First-principles data

K₃HTeO₅ (space group P1) by r²SCAN+rVV10 -> density 3.34 g/cc, energy relative to the most stable decomposition products 7 meV per atom, cohesive energy of the solid 3.75 eV per atom
Hf₂Te₃S₃, ultrathin sheet, +2% equibiaxial in-plane strain by r2SCAN -> computed lowest direct bandgap 0.274 eV
YScIn₂N₄ (space group P4mm) by mBJ -> computed bandgap energy 1.57 eV
wurtzite boron nitride, +2% (101̄0) biaxial strain, out-of-plane dimension fixed by non-SCC DFTB (tight binding) (remark: without LO-TO splitting) -> ω_max(Γ) 921 cm^-1; vs expt.: unstrained BN (hexagonal, AA' stacking, P63/mmc): highest zone-centre phonon 1367 cm⁻¹ (infrared spectroscopy)
I-copper tungsten selenide by r²SCAN+D4 -> density 6.26 g/cc, energy relative to the most stable decomposition products -11 meV per atom
Janus SnSSe (space group P3m1), ultrathin sheet, 1L by LDA -> cleavage energy 0.20 J m⁻²
aluminium antimonate (AlSbO₄) (space group Cmmm) by HSE06 -> computed bandgap energy 3.82 eV
lutetium carbodiimide (Lu₂(CN₂)₃) (space group R32) by r²SCAN+rVV10 -> density 4.74 g/cc, energy relative to the most stable decomposition products 54 meV per atom, cohesive energy of the solid 6.44 eV per atom
TaMoN2 (space group Pmm2), neutral Ta-on-Mo antisite, 32-atom cell by PBE -> density of electronic states g(E) within roughly 0.4 eV on either side of the Fermi level 0.375 states/eV per atom
layered lithium cobaltate, at 6 gigapascals by PBEsol (remark: without LO-TO splitting) -> ω_max(Γ) 605 cm^-1; vs expt.: LiCoO2 (rhombohedral layered, R-3m) at ambient pressure: highest zone-centre phonon 595 cm⁻¹ (Raman spectroscopy)
Mo2FeBe3 (space group P63/mmc), double counting: fixed, kelvin: 600 by PBEsol+DMFT at 600 K with a fixed double counting, paramagnetic -> PM-state E_gap (DMFT) 0.0 eV, ratio of the DMFT effective mass to the band mass 1.7, DMFT Sommerfeld coefficient per mole of formula units 18.2 mJ/(mol K²), largest screened local moment along one axis from paramagnetic DMFT 0.9 μ_B, largest equal-time local moment ⟨m_z²⟩^(1/2) from dynamical mean-field theory (DMFT) 1.89 μ_B
B1 zinc(II) oxide by PET-OMat-S (machine-learned potential) -> cell volume per atom 10.2 A^3/atom; vs expt.: ZnO (P63mc): volume 11.80 Å³/atom (diffraction)
VNiPt7Cu (space group Pm) by r2SCAN -> total magnetic moment per atom 0.00 μB/atom
CrTeI (space group I4₁md) by r²SCAN+rVV10, averaged at 300 K -> mean hole effective mass mh* 1.17 m_e
ZnTe grown at 800 °C and anion share 0.9 with P and S doping concentrations of 10^18.9 and 10^19.5 cm⁻³ by VASP (PBEsol with hybrid band edges) -> log₁₀(p/cm⁻³) 18.90, log₁₀ of the charge carried by compensating defects in e per cm³ 16.43, base-10 logarithm of the equilibrium solubility in cm⁻³ 18.30, thermodynamic supersaturation 0.267 eV
La₃V₄O₁₂ (space group Pmmm) by PBE -> density 5.90 g/cc, energy relative to the most stable decomposition products 49 meV per atom, cohesive energy of the solid 6.63 eV per atom, total DOS at the Fermi energy 0.18 per eV per atom
pyrite-type ruthenium ditelluride, neutral Liᵢ defect, 24-atom host supercell, Te-rich regime by optB86b-vdW (remark: doubtful: it includes the strain energy of another functional's geometry) -> ΔEf 0.72 eV
Cs₂GeS₃ (space group C2/m) by r²SCAN+rVV10 -> cell volume per atom 33.4 A^3/atom
NaFeCr₄Se₈ (space group F4̄3m) by r2SCAN -> max. atomic moment 3.61 μ_B, μ_0M_s 0.27 T, E(lowest non-FM order) − E(FM) -66 meV per magnetic atom
AlIn₃SbAs₃ (space group R3m) by MACE-MPA-0 (machine-learned potential) -> longitudinal sound velocity vl (polycrystalline) 4.014 km s⁻¹, polycrystalline transverse sound velocity 2.080 km s⁻¹, ΘD (elastic) 224.3 K
La3Th (space group Pm-3m) by linear response in PBEsol -> λep 2.23
zirconium sulfocarbide MAX phase (space group P6₃/mmc) by r2SCAN -> density of electronic states g(E) within roughly 0.2 eV on either side of the Fermi level 0.212 states/eV per atom
Mn3O2F2 (space group C2/m), transition: Néel by r²SCAN linear response -> Curie-Weiss temperature from linear response -869 K
CsZnAsSe₄ (space group I222) by r2SCAN -> density 3.96 g/cc, cohesive energy of the solid 2.80 eV per atom
Mg₃ZnO₄ (space group I4/mmm) by r2SCAN -> density 4.46 g/cc, energy relative to the most stable decomposition products 22 meV per atom, cohesive energy of the solid 4.86 eV per atom
lithium magnesium orthosilicate (Li₂MgSiO₄) (space group I4̄) by derived from our DFT code (r²SCAN) and from AFQMC on cohesion (with the RPA's size correction) -> cohesive energy per unit volume (AFQMC) 0.530 eV/Å³
Zr₂AgB₂ (space group P6₃/mmc) by r2SCAN -> shear modulus μ 63 GPa, E 164 GPa
RbK₂Au₃Sb₂ (space group R3̄m) by r²SCAN+rVV10 -> heat of formation -0.52 eV per atom
Rb₂AlBiH₂ (space group Imm2), gap: own, wavelength: 589, thickness: 500 by r2SCAN -> computed optical absorption edge minus bandgap 0.15 eV, computed EP at the smallest direct gap 3.43 eV, polarization anisotropy of the absorption onset 0.69 eV, absorption coefficient at 589 nm 6.28 per μm, maximum theoretical power conversion efficiency (PCE) of a solar absorber layer 500 nm thick 24.6 %, index of refraction at 589 nm 2.98
LiTlCa₂O₄ (space group I4/mmm) by r2SCAN -> density 5.67 g/cc
alpha-ditantalum carbide (space group P3̄m1), -3.6% (0001) biaxial strain, out-of-plane dimension fixed by r2SCAN -> wavenumber of the lowest-lying optical phonon at the Brillouin zone centre (negative if imaginary) 135.2 cm^-1, ρab (phonon-limited, 300 K) 12.59 μΩ·cm, phonon-induced electrical resistivity in the c direction at 300 K 11.58 μΩ·cm, λep 0.192, 300 K electron mean free path 19.53 nm; vs expt.: unstrained Ta2C (P-3m1): resistivity 49 μΩ cm (293 K)
TaNbC2 (space group P4/mmm) by WC -> computed bandgap energy 0.00 eV